Simulation summary

formula & symmetry & case & functional & result & experimental value \\
\hline
rock-salt NaF & Fm-3m & - & PET-OMAD-S (machine-learned potential) & mean linear thermal expansion coefficient at 300 K 34.92 10⁻⁶/K; mean Grüneisen parameter at 300 K 1.618; heat capacity at constant pressure at 300 K 47.70 J/(mol K); entropy at 298.15 K 52.28 J/(mol K) & linear thermal expansion coefficient = 36 10⁻⁶/K (NaCl type), Grüneisen parameter = 1.72 (298.15 K, thermodynamic), heat capacity = 11 cal/(mol K) (298 K), standard entropy = 51.3 J/(mol K) (298 K) \\
rock-salt RbF & - & external pressure of 3 GPa & PET-OMAD-S (machine-learned potential) & mean linear thermal expansion coefficient at 300 K 22.01 10⁻⁶/K; mean Grüneisen parameter at 300 K 1.463; heat capacity at constant pressure at 300 K 48.86 J/(mol K); entropy at 298.15 K 74.86 J/(mol K) & RbF (B1, Fm-3m) at ambient pressure: heat capacity = 50.5 J/(mol K) (298.15 K); RbF (Fm-3m) at ambient pressure: Grüneisen parameter = 1.4 (298 K, thermodynamic Grüneisen parameter); RbF (rock-salt, Fm-3m) at ambient pressure: linear thermal expansion coefficient = 27 10⁻⁶/K, standard entropy = 75.3 J/(mol K) (298 K) \\
galena (PbS) & - & relaxed from the rocksalt structure & DFT (PBEsol) & mean linear thermal expansion coefficient at 300 K 18.46 10⁻⁶/K; mean Grüneisen parameter at 300 K 2.135; heat capacity at constant pressure at 300 K 50.00 J/(mol K); entropy at 298.15 K 88.54 J/(mol K) & linear thermal expansion coefficient = 20.3 10⁻⁶/K (cubic), Grüneisen parameter = 1.94 (derived from expansion, compressibility and heat capacity), heat capacity = 11.83 cal/(mol K) (298 K), standard entropy = 91.2 J/(mol K) (298.15 K, evaluated compilation) \\
AlRhTa$_2$O$_8$ & Imm2, orthorhombic & - & a learned potential, quasi-harmonic to first order, at constant pressure, on a structure that the potential relaxed and DFT didn't & heat capacity at constant pressure at 300 K by a learned potential 215 J/(mol K) & - \\
Li$_3$Ru$_6$Zn$_2$P$_6$ & I4/mmm, tetragonal & - & PBEsol, quasi-harmonic to first order, at constant pressure, with the electrons' part, if any & heat capacity at constant pressure at 300 K by PBEsol 381 J/(mol K) & - \\
RhTe$_2$ & Pnnm, orthorhombic & - & PBEsol, quasi-harmonic to first order, at constant pressure & heat capacity at constant pressure at 300 K by PBEsol 74.1 J/(mol K) & - \\
diamond cubic Si & Fd-3m & at 4 GPa & PET-OMAD-S (machine-learned potential) & mean linear thermal expansion coefficient at 300 K 0.683 10⁻⁶/K; mean Grüneisen parameter at 300 K 0.126; heat capacity at constant pressure at 300 K 19.73 J/(mol K); entropy at 298.15 K 20.04 J/(mol K) & Si (Fd-3m) at ambient pressure: standard entropy = 18.81 J/(mol K) (298 K); Si (cubic, Fd-3m) at ambient pressure: heat capacity = 19.7 J/(mol K) (300 K); Si (diamond, Fd-3m) at ambient pressure: Grüneisen parameter = 0.44; Si (fcc, Fd-3m) at ambient pressure: linear thermal expansion coefficient = 2.5 10⁻⁶/K (293 K) \\
In$_2$NP & R3m, rhombohedral & - & DFT (PBEsol) & lowest optical phonon at the zone centre (negative if imaginary) 60.04 cm⁻¹; mean linear thermal expansion coefficient at 300 K 5.308 10⁻⁶/K; thermal expansion coefficient across the c axis at 300 K 5.962 10⁻⁶/K; thermal expansion coefficient along the c axis at 300 K 4.002 10⁻⁶/K; mean Grüneisen parameter at 300 K 0.765; heat capacity at constant pressure at 300 K 87.16 J/(mol K) & - \\